Computed values

According to DFT-PBEsol, CdHgSe2 (space group P-4m2) (remark: without LO-TO splitting) has a maximum zone-center phonon frequency (no LO-TO splitting) of 181 1/cm.

At the DFT (r2SCAN) level, Nb2AsP (space group P-6m2) shows a density of states N(E) averaged over approximately E_F ± 0.2 eV of 0.198 states/eV per atom, an average Fermi velocity of 3.429 10⁵ m/s, a VRH shear modulus G of 112.6 GPa, a VRH Young's modulus of 279.4 GPa, a stiffness matrix element C11 of 259.5 GPa and a stiffness matrix element C12 of 103.2 GPa.

According to DFT-PBE, Ag2PrO4 (space group I41/a) has a crystal density of 7.16 g/cc, a decomposition energy ΔE_d (compound minus competing phases) of -23 meV atom⁻¹ and a DOS at the Fermi level of 0.55 per eV per atom.

According to hybrid DFT (HSE06), Ba2CaI3Cl3 (space group P31m) has a calculated lowest direct bandgap of 4.82 eV.

Experiment gives unstrained Pd (Fm-3m) a volume of 14.75 Å³/atom (diffraction). According to DFT (r2SCAN), Pd (space group Fm-3m) (under biaxial strain of -1% in the (001) plane) has an average volume per atom of 14.9 Å^3/atom.

According to PET-OMAD-S (machine-learned potential), TiSiC2 (space group P-4m2) (remark: without LO-TO splitting) has a maximum zone-center phonon frequency (no LO-TO splitting) of 802 1/cm.

At the PET-OMAD-S (machine-learned potential) level, Ga2PN (space group P-4m2) shows an average volume per atom of 15.4 Å^3/atom.

At the r2SCAN+rVV10 level, As2O2S (space group Pmn21) shows an ω_max(Γ) without LO-TO splitting of 777 1/cm, a wavenumber of the most intense Raman band in the 120–400 cm⁻¹ region of 374 1/cm, a dS/dΩ of the strongest Raman line within 120–400 cm⁻¹ of 651.0 10⁻⁹ per cm and steradian, a total Raman dS/dΩ (non-LO modes, 120–400 cm⁻¹) of 1516.6 10⁻⁹ per cm and steradian and a peak area of the strongest Raman mode in the 120–400 cm⁻¹ region normalized to the area of the entire spectrum of 28 %.

According to rev-vdW-DF2, a sheet of Sn3S2 (space group P21/m) (1 layer) has an energy of cleavage of 0.35 J/m^2.

At the DFT-PBEsol level, Mg4Ag3AuSb4 (space group P-43m) shows a density of states N(E) averaged over approximately E_F ± 0.4 eV of 0.152 states/eV per atom, a VRH shear modulus G of 22.06 GPa, a VRH Young's modulus of 59.87 GPa, a max. Γ phonon freq. (computed cell) of 213.5 1/cm, an E_mix (ref. MgAgSb and MgAuSb, both F-43m) of 0.816 meV atom⁻¹ and a Poisson's ratio (Voigt–Reuss–Hill average) of 0.357.

At the hybrid DFT (HSE06) level, MnCoBe4 (space group P63mc) shows a calculated electronic band gap of 0.00 eV.

At the HSEsol level, Ba2SrWO6 (space group C2) shows a formation energy of -2.59 eV per atom.